Computed values

1. La4SnAsTe2 in P2/m: r2SCAN meta-GGA density 6.177 g cm⁻³, average nearest-neighbor distance 3.177 Å, cell length a 7.889 Å, unit cell dimension b 4.555 Å, length of lattice vector c 7.963 Å, lattice angle β of the conventional cell 109.3 °
2. alpha-TiNBr in Pmmn, #59: r2SCAN+rVV10 average second-order on-site IFC of Ti atoms 262 N/m, average second-order on-site IFC of N atoms 259 N/m, average second-order on-site IFC of Br atoms 86 N/m
3. BaZnOTe in P63mc, #186: r2SCAN+rVV10 formation energy from the elements -1.9 eV atom⁻¹
4. HfRh2Ga in P4/mmm, #123, neutral missing hafnium atom (V_Hf), pure-element reservoirs, 32-atom supercell: DFT (PBEsol) defect formation energy 1.9 eV
5. Sc2MgRh2 in Immm: r2SCAN meta-GGA plasma frequency 4.26 eV, square root of the mean-square Fermi velocity 4.65 ×10⁵ m/s, ρ_0λ product 13.4 ×10⁻¹⁶ Ω m², smallest intraband plasma frequency 3.80 eV, maximum Drude plasma frequency 4.84 eV, resistivity–mean free path product along the best axis 10.5 ×10⁻¹⁶ Ω m²
6. ordered Mg0.25Hg0.25Zn0.5Se in I-42m, #121: AMSET without the carriers' screening of phonons (r2SCAN's bands fitted to HSE06's, with spin-orbit coupling) hole mobility at 600 K (AMSET) 9 cm2/V·s, p-type PF_max (AMSET, 600 K) 8.7 μW/(cm K²), p-type Seebeck coefficient S (10¹⁹ cm⁻³, 600 K, AMSET) 420 μV K⁻¹, figure of merit zT at 600 K and optimal hole doping, using an assumed value of κ_l 0.36, AMSET-calculated p-type mobility at 600 K along the axis with the second-highest mobility 9 cm2/V·s, polar optical phonon scattering rate of holes in the pure crystal at 600 K 215.5 per ps
7. FeCoNi in Pnma, (001) surface, 7.4 Å film: HSE06 hybrid DFT density of states within about 0.2 eV of the Fermi energy 0.257 states/eV per atom, spin polarization ratio near the Fermi energy -3.80 %, largest on-site spin moment 3.408 μ_B
8. FeIr in Pm-3m, #221: r2SCAN meta-GGA max. atomic moment 3.35 μ_B, magnetization 0.00 T, magnitude of the spin polarisation of the Fermi-level density of states 0.00 %, energy advantage of parallel spin alignment over the best alternative arrangement -137 meV per magnetic atom
9. CuCd2AlTe4 in I-42m, #121: r2SCAN+rVV10 incompressibility 50 GPa
10. Pa2BrCl8 in C2/m, #12: r2SCAN+rVV10 N_v at 300 K 8.7e+20 cm^-3, separation of the two highest valence bands in the VBM spin channel 2.42 eV, depth of the opposite-spin valence-band top below the VBM 2.47 eV
11. CaY2ZrO6 in R3, #146, yttrium-on-calcium antisite defect (Y_Ca): r2SCAN with HSE06 band edges N_unpaired (q = +1) 0.00, N_unpaired (q = 0) 1, N_unpaired (q = -2) 1
12. DyCuPb in P63mc, #186, p-type conduction: r2SCAN + spin-orbit coupling (remark: The undoped crystal's own electrons and holes change the coefficient by 10 μV/K or more up to 10²⁰ per cm³ at 300 K, up to 10²⁰ at 600 K and up to 10²¹ at 900 K, and the second set's often at heavier doping and lower temperature too. Those values, of which some even have their sign reversed, hang on the overlap, and on giving electrons and holes the same relaxation time. r2SCAN can close a real gap. In the DFT code and without spin-orbit coupling, HSE06 gives these bands no gap) Seebeck coefficient (1e+18 cm⁻³ doping, 300 K) -15 μV K⁻¹, Seebeck coefficient (1e+19 cm⁻³ doping, 300 K) -15 μV K⁻¹, Seebeck coefficient (1e+20 cm⁻³ doping, 300 K) -16 μV K⁻¹, Seebeck coefficient (1e+21 cm⁻³ doping, 300 K) 6 μV K⁻¹
13. TeSe in P1, #1: r2SCAN and r2SCAN+rVV10 (remark: signs depend on the cell's orientation) 11 component of the linear electro-optic tensor r -17.4 pm/V, 62 component of the linear electro-optic tensor r 8.28 pm/V, 21 component of the linear electro-optic tensor r 6.57 pm/V, 22 component of the linear electro-optic tensor r 4.63 pm/V, 63 component of the linear electro-optic tensor r -3.69 pm/V, 23 component of the linear electro-optic tensor r -2.36 pm/V
14. Zn2OS in I-42d, #122, n-type conduction: r2SCAN + spin-orbit coupling Seebeck coefficient (1e+18 cm⁻³ doping, 300 K) -281 μV K⁻¹, Seebeck coefficient (1e+19 cm⁻³ doping, 300 K) -112 μV K⁻¹, Seebeck coefficient (1e+20 cm⁻³ doping, 300 K) -30 μV K⁻¹
15. BaRh3Zn2 in P6/mmm, #191: r2SCAN meta-GGA zinc electric field gradient (V_zz) -7.89 ×10²¹ V/m², quadrupole asymmetry parameter for zinc 0.00, modulus of the zinc nuclear quadrupole coupling e²Qq/h 23.3 MHz, highest Zn NQR frequency 6.98 MHz
16. Cs2LiAsO4 in Cmc21, #36: r2SCAN meta-GGA modulus of the arsenic nuclear quadrupole coupling e²Qq/h 11.6 MHz, highest As NQR frequency 5.96 MHz
17. BaPb2IF5 in P4/nmm, #129: r2SCAN meta-GGA barium electric field gradient (V_zz) 0.33 ×10²¹ V/m², quadrupole asymmetry parameter for barium 0.00, modulus of the barium nuclear quadrupole coupling e²Qq/h 1.90 MHz, highest Ba NQR frequency 0.951 MHz, iodine electric field gradient (V_zz) 0.67 ×10²¹ V/m², quadrupole asymmetry parameter for iodine 0.00
18. ordered CuAlSe1.5S0.5 in C2, #5: phonons at Γ and the response to a field (r2SCAN) AMSET input static dielectric constant ε_0 8.7, effective POP energy 43 meV
19. ScZrIn6 in P4/mmm, #123: r2SCAN meta-GGA ρλ along the worst axis 18.5 ×10⁻¹⁶ Ω m²
20. gadolinium vanadate (110) (I41/amd)/magnesium silicon arsenide (100) (I-42d): r2SCAN+rVV10 ideal work of separation 0.81 J/m², d_min (film–substrate) 1.72 Å, interface dipole potential step ΔV -0.28 eV
21. hcp Tl, NM calculation: r2SCAN meta-GGA incompressibility 32 GPa [measured: Tl (P63/mmc): bulk modulus = 35.9 GPa (300 K)]
22. RhSi in P21/c, #14: r2SCAN meta-GGA plasma frequency 1.40 eV, square root of the mean-square Fermi velocity 3.78 ×10⁵ m/s, ρ_0λ product 98.0 ×10⁻¹⁶ Ω m², smallest intraband plasma frequency 1.20 eV, maximum Drude plasma frequency 1.64 eV, resistivity–mean free path product along the best axis 74.4 ×10⁻¹⁶ Ω m² [measured: RhSi (P213): plasma energy = 1.39 eV (Drude fit to the optical conductivity from reflectivity)]
23. Ga2Mo4O9 in P-3c1, #165: r2SCAN+U max. atomic moment 1.69 μ_B, energy advantage of parallel spin alignment over the best alternative arrangement -428 meV per magnetic atom
24. Ba4NiAgO8 in Cmmm, #65, +2% strain applied along the [100] axis: DFT-LDA density of states within about 0.4 eV of the Fermi energy 0.856 states/eV per atom, spin polarization ratio near the Fermi energy -19.16 %, largest on-site spin moment 0.337 μ_B